r2SCAN run on tetragonal LaRhPdGe₂ [P4/nmm, #129] finished: B_0 = 129 GPa
r²SCAN+rVV10 run on Rb2K2ZnSb2 [R-3m] finished: B_0 = 14 GPa
r2SCAN run on orthorhombic AgGa₂AsS₂ [Pnnm, #58] finished: B_0 = 67 GPa
r2SCAN run on triclinic Sc₁₁Nb₃O₂₄ [P1, #1] finished: B_0 = 183 GPa
r2SCAN run on orthorhombic Ti₆NbSn [Amm2, #38] finished: B_0 = 113 GPa
r2SCAN run on orthorhombic BaSrTa₂O₇ [Immm, #71] finished: B_0 = 132 GPa
r2SCAN run on Sc2Pd3Zn4 [C2/m] finished: B_0 = 120 GPa
r2SCAN run on orthorhombic SrCdGe [Pnma, #62] finished: B_0 = 49 GPa
r2SCAN run on ScBe13 [Fm-3c] finished: B_0 = 115 GPa
r2SCAN run on La4AgAu3 [Pm] finished: B_0 = 66 GPa
r2SCAN run on orthorhombic SrCu₂Si [Pmmn, #59] finished: B_0 = 66 GPa
SCAN run on cubic potassium metaniobate finished: B_0 = 197 GPa; vs experiment: KNbO3 (Amm2): bulk modulus = 142 GPa (high-pressure X-ray diffraction)
r²SCAN+rVV10 run on monoclinic CaSc₂Te₄ [P2/m, #10] finished: B_0 = 40 GPa
r2SCAN run on cubic ordered Mg₀.₇₅Zn₀.₂₅Te [P4̄3m, #215] finished: B_0 = 40 GPa
r²SCAN+rVV10 run on rhombohedral Ag₃Sc₃HfTe₈ [R3̄m, #166] finished: B_0 = 51 GPa
r2SCAN run on CrB-type strontium monosilicide [Cmcm, #63] finished: B_0 = 47 GPa